Within r2SCAN meta-GGA, BeHgZnS$_{3}$ (beryllium mercury zinc sulfide) (space group No. 44) (biaxially strained by -1.5% in the (100) plane) is found to have an atomic volume of 19.2 Å^3/atom. Within SevenNet-l3i5 (machine-learned potential), Ti3Ir2NiGa2Si (space group Amm2) is found to have an atomic volume of 14.4 Å^3/atom. Within DFT (PBEsol), MnHfSb$_{2}$ (manganese hafnium antimonide) (space group No. 164) is found to have an atomic volume of 21.4 Å^3/atom. Within r2SCAN+D3(BJ), ordered FeTaTe$_{2.5}$Se$_{0.5}$ (space group No. 6) is found to have an atomic volume of 25.3 Å^3/atom. Within r2SCAN meta-GGA, K$_{3}$CdPu$_{2}$O$_{9}$ (potassium cadmium plutonium oxide) (space group No. 164) is found to have an atomic volume of 15.1 Å^3/atom. intermetallic Hf$_{2}$Ga$_{3}$ (space group No. 43) was studied in r2SCAN meta-GGA, where its atomic volume equals 17.3 Å^3/atom. As measured, Hf2Ga3 (Fdd2) has a volume of 17.53 Å³/atom (diffraction). CuNbO3 (space group C2/m) (+3% biaxial strain in the (100) plane) was studied in HSE06 hybrid DFT, where its atomic volume equals 14.6 Å^3/atom. Experimentally, unstrained CuNbO3 (C2/m) has a volume of 13.54 Å³/atom (diffraction). Within BLYP+D3, LuFCl$_{2}$ (space group No. 15) (at 16 gigapascals) is found to have an atomic volume of 16.8 Å^3/atom. Within r2SCAN meta-GGA, intermetallic BaMg$_{3}$Zn$_{2}$ (space group No. 12) is found to have an atomic volume of 25.7 Å^3/atom. Within DFT (PBEsol), cubic FeBaO$_{3}$ (space group No. 221) ([111] axis strained uniaxially by +1.2%) is found to have an atomic volume of 12.0 Å^3/atom. As measured, unstrained FeBaO3 (R3m) has a volume of 13.08 Å³/atom (293 K, diffraction). Within MACE-MPA-0 (machine-learned potential), Ag$_{3}$AuO$_{2}$ (silver gold oxide) (space group No. 166) is found to have an atomic volume of 18.6 Å^3/atom. Within r2SCAN meta-GGA, Na2CeAu2Se4 (space group C2/m, monoclinic) is found to have an atomic volume of 24.3 Å^3/atom. intermetallic Nb$_{6}$Mo (space group No. 12) was studied in r2SCAN meta-GGA, where its atomic volume equals 17.6 Å^3/atom. Zn$_{3}$SnO (zinc tin oxide) (space group No. 221) was studied in r2SCAN+rVV10, where its atomic volume equals 15.5 Å^3/atom. Within r2SCAN+rVV10, Sc3Bi2Se (space group P63/mmc) is found to have an atomic volume of 25.0 Å^3/atom. LaPt$_{2}$GaGe (lanthanum platinum gallium germanide) (space group No. 129) was studied in r2SCAN meta-GGA, where its atomic volume equals 19.5 Å^3/atom. intermetallic SrIr$_{2}$In$_{9}$ (space group No. 191) was studied in MACE-MPA-0 (machine-learned potential), where its atomic volume equals 24.9 Å^3/atom. La2Rh3Al (space group R-3m) was studied in HSE06 hybrid DFT, where its atomic volume equals 19.1 Å^3/atom. ordered Ba$_{1.5}$Ca$_{0.5}$Pt (space group No. 12) was studied in r2SCAN+rVV10, where its atomic volume equals 40.9 Å^3/atom. Within DFT (PBEsol), CaFe2Si2 (space group I4/mmm) (-2% uniaxial strain along [100]) is found to have an atomic volume of 14.7 Å^3/atom. Ag$_{2}$Li$_{2}$TiS$_{4}$ (silver lithium titanium sulfide) (space group No. 121) ([001] axis strained uniaxially by +1%) was studied in DFT (PBEsol), where its atomic volume equals 20.2 Å^3/atom. Within DFT (PBEsol), rhenium triboride (space group No. 187) is found to have an atomic volume of 8.3 Å^3/atom. Within r2SCAN meta-GGA, intermetallic Ho$_{3}$HfRh$_{4}$ (space group No. 123) is found to have an atomic volume of 18.8 Å^3/atom. Within r2SCAN+rVV10, C7H6N2O3 (space group P21/c) is found to have an atomic volume of 9.6 Å^3/atom.